Computed values

1. Rb₂GeS₃ (C2/m), holes: r²SCAN + spin-orbit coupling highest power factor over relaxation time (300 K) 6.9 ×10¹⁰ W/(m K² s), highest power factor over relaxation time (600 K) 10 ×10¹⁰ W/(m K² s), highest power factor over relaxation time (900 K) 12 ×10¹⁰ W/(m K² s)
2. Ir₉In₅B₄ (P6̄2m): DFT (r2SCAN) states at the Fermi level 0.34 per eV per atom
3. NiIr2 (Cmcm): DFT (r2SCAN) states at Fermi level with spin-orbit coupling 1.17 per eV per atom, cohesive energy with spin-orbit coupling 5.74 eV/atom
4. Ca5CuAg2 (Pbam): DFT (r2SCAN) interband ε2 (0.5 eV) 67, interband ε2 (0.75 eV) 44, interband ε2 (1 eV) 33, interband ε2 (1.25 eV) 25, interband ε2 (1.5 eV) 17, interband ε2 (2 eV) 7.0
5. Zn₂BeTe₃ (Cmc2₁): an optimally tuned hybrid with spin-orbit coupling computed band gap 2.82 eV
6. CaF₂ (P4₂/mnm), temperature: 300 K: DFT (r2SCAN) lattice thermal conductivity 7.3 W/(m K), isotopically pure lattice thermal conductivity 7.3 W/(m K), lattice thermal conductivity in 100 nm grains 6.3 W/(m K), lattice thermal diffusivity 3.2 mm²/s, isochoric heat capacity 2.29 MJ/(m³ K), heat capacity weighted anharmonic linewidth percent of frequency 2.9; vs expt.: CaF2 (Fm-3m): thermal conductivity = 10 W/(m K) (295 K)
7. Ni4ZnGa3 (P4/mmm): DFT (r2SCAN) quadrupole coupling size (Zn) 0.614 MHz, highest NQR line (Zn) 0.184 MHz
8. Bi3O4I (P4/mmm): DFT (PBEsol) computed smallest direct gap 1.832 eV
9. interface between CuPd (110) and CuAl2-type W₂B (101): r²SCAN+rVV10 work of separation 4.36 J/m², work of adhesion (at most twice the metal's surface energy) 3.90 J/m², contact angle 0 degrees, spacing 1.89 Å
10. NbS2IBr (P-1): r²SCAN+D3(BJ) energy of formation -1.06 eV/atom
11. UGeI₆ (C2/m): r²SCAN+rVV10 hole mass (at 4° from a) 2.1 m_e, hole mass (at 4° from the normal to the ab plane) 6.4 m_e, hole mass (along b) 8.8 m_e
12. Ba₂ZnSb₂ (010)/BAs (110) stack: r²SCAN+rVV10 with HSE06 band edges valence offset (film less substrate) 0.60 eV, conduction offset (film less substrate) -0.54 eV